Formula & Space group & Case & Theory & Remark & Result & experiment \\
\hline
Y2NiPt3Ga2 & P3m1 & - & r2SCAN & - & unscreened plasma frequency 4.68 eV; Fermi-surface rms average of v_F 5.60 ×10⁵ m/s; ρ_0 × λ 13.8 ×10⁻¹⁶ Ω m²; lowest plasma frequency ω_p 3.56 eV; largest principal plasma frequency 5.15 eV; resistivity scaling figure of merit ρλ for the best axis 11.6 ×10⁻¹⁶ Ω m² & - \\
Ge3 Mn1 Pd4 Sr2 & P-4m2 & - & r2SCAN & - & Sr 4d projected DOS at the Fermi level (states/eV per Sr atom) 0.39; Mn 3d projected DOS at the Fermi level (states/eV per Mn atom) 0.20; Pd 4d projected DOS at the Fermi level (states/eV per Pd atom) 0.25; Ge 4s projected DOS at the Fermi level (states/eV per Ge atom) 0.036; Ge 4p projected DOS at the Fermi level (states/eV per Ge atom) 0.61 & - \\
corundum-type dititanium trioxide (01-12) surface & - & - & r2SCAN & - & E_ad (intact CH4, r2SCAN) -0.21 eV & - \\
Au2 Cs2 Tl1 & C2/c & - & r2SCAN & - & L* 72; colour parameter a* -4; CIELAB b* 4; C* 5 & - \\
film of TaNi2(001) on NiSi(111) & - & - & r2SCAN+rVV10 & - & interfacial work of separation 4.22 J m⁻²; shortest distance across the interface 2.19 Å; CPD 0.38 eV & - \\
Ni7 Pt1 Si8 (-111) surface & P-1 & spin-unpolarized & r2SCAN & - & work function φ 4.68 eV & - \\
C3H10Cl2N2Pd & Pbcm & - & r2SCAN+rVV10 & - & ⟨V_Bader⟩(N) 11.4 Å³; ⟨V_Bader⟩(H) 5.2 Å³; ⟨V_Bader⟩(Pd) 18.4 Å³; ⟨V_Bader⟩(C) 8.0 Å³; ⟨V_Bader⟩(Cl) 30.6 Å³ & - \\
amorphous La2Si2O7 & - & interstitial N & HSE06 & this method failed its lab check; a learned potential made the glass & site-to-site standard deviation of the ε(+1/0) transition level relative to the valence band maximum 0.46 eV; site-to-site standard deviation of the ε(0/-1) transition level relative to the valence band maximum 0.47 eV; site-to-site standard deviation of the ε(-1/-2) transition level relative to the valence band maximum 0.58 eV; site-to-site standard deviation of the ε(-2/-3) transition level relative to the valence band maximum 0.59 eV; site-to-site standard deviation of the ε(+1/-1) transition level relative to the valence band maximum 0.33 eV; site-to-site standard deviation of the ε(0/-2) transition level relative to the valence band maximum 0.32 eV & - \\
CoAsS (cobalt arsenide sulfide) & Pmn2_1 & [010], [001] shear strain component = +3.6% & optB88-vdW & - & DOS within ~0.2 eV of E_F 0.103 states/eV per atom; energy relative to the unstrained structure 7.112 meV atom⁻¹; stress in shear 4.187 GPa & - \\
Cs3 Na1 Np2 S6 & C2/m & - & r2SCAN+rVV10 & - & energy above the hull (EAH) 0.0 meV atom⁻¹; cohesive energy 4.39 eV/atom; crystallographic density D_x 5.12 g/cc; DFT+SOC formation energy -1.722 eV/atom & - \\
body-centered cubic molybdenum & - & - & r2SCAN & - & atomic volume 15.6 Å³ per atom & volume = 15.57 Å³/atom (diffraction) \\
Cu15 Ni1 & P-6m2 & - & r2SCAN & - & per-atom electron population of the occupied Ni(3d) states 9.0; barycentre of the filled part of the Ni 3d band referenced to the Fermi energy -1.41 eV; per-atom electron population of the occupied Cu(3d) states 9.8; barycentre of the filled part of the Cu 3d band referenced to the Fermi energy -2.97 eV & - \\
Br2 F10 Si1 & P2_1/c & - & r2SCAN+rVV10 & - & formation energy from the elements -1.90 eV/atom & - \\
Ba8PdAu2 & C2/m & - & r2SCAN & - & formation energy from the elements -0.42 eV/atom & - \\
In1 La1 Ru1 & C2/m & - & r2SCAN & - & per-atom electron population of the occupied La(5d) states 2.1; barycentre of the filled part of the La 5d band referenced to the Fermi energy -2.18 eV; per-atom electron population of the occupied La(4f) states 0.2; barycentre of the filled part of the La 4f band referenced to the Fermi energy -1.49 eV; per-atom electron population of the occupied Ru(4d) states 7.4; barycentre of the filled part of the Ru 4d band referenced to the Fermi energy -2.13 eV & - \\
Ca1 N1 P1 & P2_1/m & - & PBEsol & without LO-TO splitting & highest Γ-point phonon frequency 952 1/cm & - \\